Computed values

r2SCAN+U run on Ag5Cu3HP4O16 (C2/c) finished: magnetisation μ0M = 0.034 T
HSE06 run on film of tetragonal InGaP2(100) [zincblende (110)] on tetragonal ZnSnP2(110) (remark: not checked against measurements) finished: valence-band edge of InGaP2 above that of ZnSnP2 = -0.05 eV, conduction-band edge of InGaP2 above that of ZnSnP2 = 0.03 eV
r2SCAN+rVV10 run on GaH4Br (P1) finished: hole effective mass mh* at 15° to the [110] axis = 1.1 m₀, hole effective mass mh* at 14° to the [1−10] axis = 1.2 m₀, hole effective mass at 3 degrees from the crystallographic c direction = 3.6 m₀
r2SCAN + spin-orbit coupling run on CuGaS2 (copper thiogallate) (Pmn21) (remark: The undoped crystal's own electrons and holes change the coefficient by 10 μV/K or more up to 10¹⁹ per cm³ at 300 K, up to 10²⁰ at 600 K and up to 10²⁰ at 900 K, and the second set's often at heavier doping and lower temperature too. Those values, of which some even have their sign reversed, hang on the gap, and on giving electrons and holes the same relaxation time. r2SCAN can close a real gap. HSE06 gives these bands a gap of 0.73 eV) finished: 300 K intrinsic carrier concentration = 3.3e+18 cm⁻³, 600 K intrinsic carrier concentration = 1.2e+19 cm⁻³, 900 K intrinsic carrier concentration = 2.7e+19 cm⁻³
r2SCAN run on intermetallic CaPt2Al3 (C2/m) finished: Fermi-level density of states g(EF) in the presence of SOC = 0.40 per eV per atom, cohesive energy with SOC = 4.82 eV per atom
r2SCAN run on intermetallic Sc2RhPtAl4 (Amm2) finished: modulus of rigidity = 56.3 GPa, E-modulus = 146 GPa, Poisson's coefficient ν = 0.30, volumetric mass density = 5.99 g/cm3, bulk modulus under hydrostatic loading = 118 GPa, universal anisotropy index A^U = 0.66
r2SCAN run on intermetallic Ba2Ag5Zn3 (P-4m2) finished: Ba-5d N(EF) per eV per Ba atom = 0.63, Ag-4d N(EF) per eV per Ag atom = 0.030, Zn-3d N(EF) per eV per Zn atom = 0.004
r2SCAN run on intermetallic TaNb2Be9 (R-3m) finished: E_form = -0.3 eV per atom
r2SCAN run on Mg5Si2O8F2 (P21/c) finished: mean atomic volume = 10 A^3/atom [observed: volume 10.29 Å³/atom (296 K, diffraction)]
r2SCAN run on intermetallic Sr13Ir2 (P-1) finished: second-order elastic constant C45 = 0.9 GPa, second-order elastic constant C46 = -1.2 GPa, second-order elastic constant C56 = 0.9 GPa
r2SCAN+rVV10 run on CsRb2Ca2Br7 (I4/mmm) finished: energy above the ground-state hull = 19 meV/atom, crystal binding energy relative to isolated atoms = 3.61 eV per atom, volumetric mass density = 3.51 g/cm3
Boltzmann equation in PET-MAD, on a structure that the potential relaxed and DFT didn't run on RaPo (Fm-3m), temperature: 300 finished: directionally averaged lattice contribution to the thermal conductivity at room temperature (MLFF + BTE) = 4.20 W/m-K, MLIP-BTE lattice thermal conductivity κL in the best-conducting direction at room temperature = 4.20 W/m-K, MLIP-BTE phonon thermal conductivity at room temperature, minimised over all directions = 4.20 W/m-K, κL,max/κL,min at room temperature (MLIP, BTE) = 1.00, orientation-averaged phonon thermal conductivity at room temperature excluding phonon-isotope scattering (BTE with MLIP force constants) = 4.20 W/m-K, average fractional linewidth Γ/ω at room temperature from the phonon BTE with an ML potential = 1.30 %
r2SCAN+rVV10 run on film of monoclinic Cu2SnS3(010) on cubic LiI(110) finished: interface separation energy = 0.412 J/m^2, shortest distance across the interface = 2.34 Å, interfacial dipole = 0.0874 eV
vdW-DF-cx run on Ta3SeS8 (P21/m) finished: E_compound − E_competing phases = 22 meV/atom, density of states at the Fermi energy = 0.13 per eV per atom
r2SCAN run on calcium nickel nitride (Ca6NiN5) (P63/mcm) (remark: without LO-TO splitting) finished: highest Γ-point phonon frequency = 685 cm^-1
r2SCAN run on tetragonal palladous oxide, at 600 K finished: heat-carrier mean free path (median) = 49 nm, v_median of heat-carrying phonons = 3.0 km/s, median lifetime of the phonons responsible for heat conduction = 13 ps
LDA run on RuB (ruthenium monoboride) (Immm) finished: mean density of states in a window of roughly ±0.2 eV centred on EF = 0.289 states/eV per atom, ⟨vF⟩ = 6.491 10⁵ m/s, ΔE relative to P-6m2 = 23.71 meV/atom
r2SCAN run on intermetallic CaAu2InAl (P4/nmm) finished: reflectivity at 450 nm = 65 %, reflectivity at 550 nm = 72 %, reflectivity at 633 nm = 72 %, reflectivity at 650 nm = 71 %
r2SCAN+rVV10 run on AgAlP2Se6 (P312) finished: interlayer sliding barrier = 1.17 meV/Å²
r2SCAN run on lanthanum aluminum silicide (La2AlSi3) (Imm2) finished: La 5d orbital occupancy per atom = 2.3, centre of gravity of the occupied La 5d states with respect to the Fermi energy = -2.52 eV, La 4f orbital occupancy per atom = 0.2, centre of gravity of the occupied La 4f states with respect to the Fermi energy = -1.80 eV, Al 3p orbital occupancy per atom = 2.1, centre of gravity of the occupied Al 3p states with respect to the Fermi energy = -3.33 eV
r2SCAN+rVV10 run on CoAl(110) on TiSi2(111) (C54 structure) finished: work of interfacial separation per unit area = 3.29 J/m^2, Wad (capped at 2γ_metal) = 3.29 J/m^2, Young–Dupré contact angle = 77 °, film–substrate separation = 1.61 Å
r2SCAN with HSE06 band edges run on pre-perovskite PbTiO3 (I4/m), V on Ti's site finished: ε(0/+) − Ev = 2.12 eV, donor ionization energy (0/+) = 1.40 eV, acceptor ionization energy (-/0) = 2.90 eV, Ec − ε(-/0) = 0.62 eV
r2SCAN run on YSc5Se3S3 (Cm) finished: mean atomic volume = 20 A^3/atom
r2SCAN run on intermetallic ZrTaSn (P4/nmm), 119Sn Mössbauer spectroscopy finished: isomeric shift of Sn referred to CaSnO3 or SnO2 = 1.59 mm/s, ΔEQ(Sn) = 0.34 mm/s, principal component of the electric field gradient at the tin site = -4.06 ×10²¹ V/m², (Vxx − Vyy)/Vzz at the Sn site = 0.00
r2SCAN run on intermetallic Pd2Pt9Zn (P4/mmm) finished: Im ε_inter at ħω = 0.5 eV = 156, Im ε_inter at ħω = 0.75 eV = 104, Im ε_inter at ħω = 1 eV = 64, Im ε_inter at ħω = 1.25 eV = 46, Im ε_inter at ħω = 1.5 eV = 34, Im ε_inter at ħω = 2 eV = 22
r2SCAN run on vanadium palladium carbide (V2Pd2C) (R-3m) finished: mean atomic volume = 12 A^3/atom
PBEsol run on Ge2SnTe3S (Cm) finished: polycrystalline longitudinal sound velocity = 3.010 km/s, S-wave velocity of the polycrystalline material = 1.516 km/s, Debye temperature ΘD from the average sound velocity = 167.5 K
r2SCAN+rVV10 run on LiPaSnS4 (Imma) finished: mean atomic volume = 26 A^3/atom
r2SCAN run on PtAu2Zn8 (C2/m) finished: unscreened plasma energy of the conduction electrons = 7.25 eV, minimum principal-axis bare plasma energy ħω_p,min = 6.40 eV, lowest plasmon energy = 12.74 eV, −ε1/ε2 at 633 nm = 1.2, solar absorptance αs (opaque) = 24 %, visible light transmission (VLT) through a 10 nm film = 31 %
r2SCAN+U run on FeB4O7 (P21/m), at 600 K finished: κ_lat (a axis) = 5.8 W/m-K, lattice thermal conductivity κl in the b direction = 6.7 W/m-K, lattice thermal conductivity along the c axis = 5.7 W/m-K
r2SCAN run on Ca2ScS3 (P-3m1) finished: unscreened plasma energy of the conduction electrons = 3.10 eV, minimum principal-axis bare plasma energy ħω_p,min = 1.40 eV, lowest plasmon energy = 1.73 eV, threshold photon energy ħω_ib for interband absorption = 0.99 eV, width of the transparency window above the plasmon = 0.00 eV, solar absorptance αs (opaque) = 66 %
PBEsol run on zirconium iron nitride (Zr3FeN) (Cmcm), Ga(Fe), 1 in 6 finished: mean density of states in a window of roughly ±0.4 eV centred on EF = 0.758 states/eV per atom